Simulation summary

With PET-OMat-S (machine-learned potential), we obtain for niningerite (magnesium monosulfide) (+1% biaxial strain in the (001) plane) a volume of 18.1 Å³/atom. Experimentally, unstrained MgS (Fm-3m) has a volume of 17.61 Å³/atom (diffraction). Calculations on YBi<sub>2</sub>O<sub>4</sub>I (space group P4/mmm, no. 123) with r2SCAN+D4 yield a volume of 18.3 Å³/atom. Measurements on YBi2O4I (P4/mmm) find a volume of 18.14 Å³/atom (diffraction). Calculations on trigonal trimagnesium diantimonide with PET-MAD-S 1.6+D3(BJ) (machine-learned potential) yield a volume of 25.5 Å³/atom. Experimentally, it has a volume of 26.18 Å³/atom (diffraction). With DFT-r2SCAN, we obtain for Zr<sub>3</sub>O<sub>4</sub>F<sub>4</sub> (space group Cmmm, no. 65) a volume of 13.9 Å³/atom. With revTPSS, we obtain for Pb2AlTaO6 (space group P4/mmm) a volume of 12.3 Å³/atom. With DFT-PBE, we obtain for BaICl (barium chloride iodide) (space group Pnma, no. 62) a volume of 35.7 Å³/atom. With rigid-ion Morse (force field), we obtain for Mg<sub>2</sub>ZnO<sub>3</sub> (space group P-6m2, no. 187) a volume of 11.1 Å³/atom. With DFT-r2SCAN, we obtain for barium iron tin oxide (Ba2FeSnO6) (space group #107) a volume of 13.4 Å³/atom. With DFT-r2SCAN, we obtain for HfOF2 (space group P4/mmm) a volume of 17.0 Å³/atom. With DFT-r2SCAN, we obtain for Ca<sub>5</sub>Si<sub>3</sub> (space group I4/mcm, no. 140) a volume of 26.9 Å³/atom. Experiment gives it a volume of 27.13 Å³/atom (diffraction). Calculations on HgSiO<sub>2</sub> (space group Fd-3m, no. 227) with DFT-r2SCAN yield a volume of 13.5 Å³/atom. With r2SCAN+rVV10, we obtain for ReAl<sub>6</sub> (space group Cmcm, no. 63) a volume of 15.9 Å³/atom. Calculations on PdPtGe (space group I-4m2) with rVV10 yield a volume of 17.6 Å³/atom. Calculations on Li2HfV2O5 (space group C2/c) with DFT-r2SCAN yield a volume of 9.6 Å³/atom. With PBE0, we obtain for CaThF<sub>6</sub> (space group P-6m2, no. 187) a volume of 13.1 Å³/atom. With DFT-PBE, we obtain for KB3H3 (space group Fm-3m) a volume of 12.7 Å³/atom. Measurements on it find a volume of 12.33 Å³/atom (diffraction).